Crystal & Symmetry & Case & Functional & Remark & Result & observed \\
\hline
Au$_2$BiSb & Pmmn & - & r2SCAN+rVV10 & - & absolute value of the nuclear quadrupole coupling constant of antimony 42.2 MHz; highest NQR transition frequency for Sb 12.7 MHz & - \\
amorphous Al69Zr16Ti10Hf5 oxide & - & - & r2SCAN+rVV10 & a learned potential made the glass & Cahill-Watson-Pohl minimum thermal conductivity at room temperature 1.3 W m⁻¹ K⁻¹; Cahill–Pohl κ$_{min}$ in the high-temperature limit 1.7 W m⁻¹ K⁻¹; longitudinal acoustic velocity 7.11 km s⁻¹; transverse sound speed c$_T$ 3.84 km s⁻¹ & - \\
Ba3Ga3NbSi2O14 & P321 & holes & r2SCAN with spin–orbit coupling & The holes are so heavy that they may hop rather than move in bands, which the calculation assumes & thermopower at 900 K for a doping level of 1e+18 cm⁻³ 823 uV/K; thermopower at 900 K for a doping level of 1e+19 cm⁻³ 625 uV/K; thermopower at 900 K for a doping level of 1e+20 cm⁻³ 427 uV/K; thermopower at 900 K for a doping level of 1e+21 cm⁻³ 230 uV/K & - \\
Ca$_2$ZnWN$_4$ & Pmn2$_1$ & - & r²SCAN & - & Fröhlich polaron constant α of conduction electrons 2.37; polaron binding energy for electrons 144 meV; electron effective mass including polaronic renormalisation 3.2 m_e; hole Fröhlich coupling constant 3.23; hole-polaron binding energy E$_b$ 199 meV; averaged LO-phonon energy E$_{LO}$ 59 meV & - \\
KCd$_4$V$_3$O$_{12}$ & Cc & - & r²SCAN & - & formation energy -2.11 eV per atom & - \\
P4132 Nb3Al2C(110) on P-3m1 SiTe2(0001) & - & - & r2SCAN+rVV10 & - & ideal work of separation (W$_{sep}$) 2.08 J/m^2; shortest distance across the interface 2.59 angstrom; contact potential difference Φ(film) − Φ(substrate) -1.08 eV & - \\
Ca$_8$RhAg$_2$ & C2/m & - & r²SCAN & - & energy width ΔE of the hyperbolic window 0.00 eV; interband ε$_2$ averaged over 800–2500 nm 29 & - \\
Li2HPO3·H2O & P21/c & Cl on O's site, site 4e at 0.26 0.14 0.25 & r2SCAN+rVV10 with HSE06 band edges & - & (1+/1-) charge transition level above the VBM 3.74 eV; (1+/1-) charge transition level below the CBM 4.17 eV & - \\
K$_2$CdF$_6$ & Fm$\bar{3}$m & - & GGA-PBEsol & - & volume per atom 15.9 Å^3/atom & - \\
Na$_3$GaP$_2$O$_8$ & C2/m & - & r²SCAN & - & minimum optical phonon frequency ω$_{min}$ at the Γ point (imaginary modes negative) 75.58 cm^-1; orientationally averaged electronic relative permittivity ε$_r$,∞ 2.625; directionally averaged long-wavelength refractive index 1.620 & - \\
Rb$_3$PaU$_2$O$_9$ & P$\bar{3}$m1 & - & r²SCAN & - & energy above the convex hull 0.0 meV/atom; cohesion energy 6.25 eV per atom; calculated density 7.46 g/cm3; heat of formation with spin-orbit effects included -3.264 eV per atom & - \\
zinc-blende Si$_{0.5}$Ge$_{0.5}$ & - & [001] axis strained uniaxially by +1.2% & GFN1-xTB (tight binding) & without LO-TO splitting & top zone-centre optical mode 331 cm^-1 & Si0.5Ge0.5 (diamond-type random alloy, Fd-3m): highest zone-centre phonon 490 cm⁻¹ (film, 300 K, Raman scattering) \\
LaAsTe & Pnma & (102) face, half a layer of As termination above As, from the bulk band edges & HSE06 & - & surface electron affinity χ 4.73 eV & - \\
Ca$_2$N$_2$F & C2/c & - & r²SCAN & - & interband imaginary permittivity ε″ at 0.5 eV 5.8; interband imaginary permittivity ε″ at 0.75 eV 12; interband imaginary permittivity ε″ at 1 eV 8.4; interband imaginary permittivity ε″ at 1.25 eV 2.0; interband imaginary permittivity ε″ at 1.5 eV 0.27; interband imaginary permittivity ε″ at 2 eV 0.18 & - \\
Sn$_{0.66}$Si$_{0.27}$Zn$_{0.07}$O$_{1.93}$ glass & - & - & r2SCAN with HSE06's shift & a learned potential made the glass & calculated Tauc-plot optical bandgap 2.980 eV; refractive index at a wavelength of 633 nm 1.881 & - \\
Rb2TiSi3O9 & P63/m & - & r²SCAN & - & √⟨u_c²⟩ of Rb at 298 K 0.115 angstrom; rms vibrational amplitude of rubidium in a direction perpendicular to c at 298 K 0.120 angstrom; √⟨u_c²⟩ of Ti at 298 K 0.061 angstrom; rms vibrational amplitude of titanium in a direction perpendicular to c at 298 K 0.070 angstrom; √⟨u_c²⟩ of Si at 298 K 0.069 angstrom; rms vibrational amplitude of silicon in a direction perpendicular to c at 298 K 0.065 angstrom & - \\
BaAl$_4$Sb$_2$O$_{12}$ & I4/m & - & r²SCAN & - & vibrational contribution to the free energy at 50 K 82 meV/atom; vibrational contribution to the free energy at 100 K 81 meV/atom; vibrational contribution to the free energy at 200 K 75 meV/atom; vibrational contribution to the free energy at 298 K 63 meV/atom; vibrational contribution to the free energy at 600 K -6 meV/atom; vibrational contribution to the free energy at 1000 K -151 meV/atom & - \\
chalcopyrite cadmium germanium diphosphide & - & geometry optimized with r2SCAN & r2SCAN with independent particles and G0W0's gap, where absorption reaches 1 per μm & - & calculated E$_g$,opt 1.85 eV & band gap 1.8 eV (chalcopyrite, 298 K) \\
Fe$_7$Ir & P4/mmm & - & r²SCAN & - & calculated density 9.91 g/cm3 & - \\
ordered Ca$_2$Mg$_{0.5}$Cd$_{0.5}$PAs & Cm & +1% biaxial strain parallel to (001), zero out-of-plane strain & r²SCAN & - & calculated energy gap 1.66 eV & - \\
ScO (scandium(II) oxide) & Pmmn & - & r²SCAN & - & CIE 1976 lightness 54; a* coordinate in CIELAB color space 10; b* value 13; C* (CIELAB color) 17 & - \\
BaEr2CuO5 & Pnma & - & r2SCAN+U & - & total moment (4f moments not included) 0.00 μB per formula unit & - \\
IrCoGa2 & P4/mmm & (110) surface, 6.3 Å film & HSE06 & - & work function Φ 4.81 eV & - \\
AmTi$_2$O$_6$ & C2/m & - & r²SCAN & - & average net Bader charge per Am atom 2.45 e; average net Bader charge per Ti atom 2.35 e; average net Bader charge per O atom -1.19 e & - \\
Li$_3$NbO$_4$ (trilithium niobate) & P2/c & titanium dopant on a niobium site & r2SCAN with HSE06 band edges & further charges may be stable & emission linewidth at room temperature for electron capture by the 0 charge state 0.79 eV & - \\
zinc-blende AlAs & F-43m & - & GFN1-xTB (tight binding) & - & volume per atom 21.7 Å^3/atom & volume 22.67 Å³/atom (diffraction) \\
VAu$_3$ & Pm$\bar{3}$m & keeping the VRh$_3$ lattice & OFR2 & - & magnetization M 0.87 μ_B/atom & - \\
Sc$_3$RuGa$_3$Ge$_2$ & P$\bar{6}$2m & - & SevenNet-0 (machine-learned potential) & - & formation energy -0.72 eV per atom & - \\
Sn$_{0.36}$Zr$_{0.26}$Mg$_{0.2}$Ga$_{0.18}$O$_{1.71}$ glass & - & - & r2SCAN+rVV10 & a learned potential made the glass & mass density (ρ) 5.44 g/cm3 & - \\
La$_4$Pd$_3$Sn & Pmm2 & - & r²SCAN & - & stiffness matrix element C$_{44}$ 24.2 GPa; stiffness matrix element C$_{55}$ 13.8 GPa; stiffness matrix element C$_{66}$ 28.4 GPa & - \\
V$_2$W & P$\bar{3}$m1 & - & r²SCAN & - & first-neighbor distance r(V–W) 2.62 angstrom & - \\
Au2SnF8 & P-1 & - & r2SCAN+rVV10 shifted to the HSE06 gap & - & static refractive index n(0) 1.86; optical dielectric constant 3.45; RI at 589 nm 1.95; birefringence in the long-wavelength limit 0.502; double refraction for 589 nm light 0.661; lowest photon energy with direct absorption coefficient α$_{dir}$ ≥ 1 μm⁻¹ 3.14 eV & - \\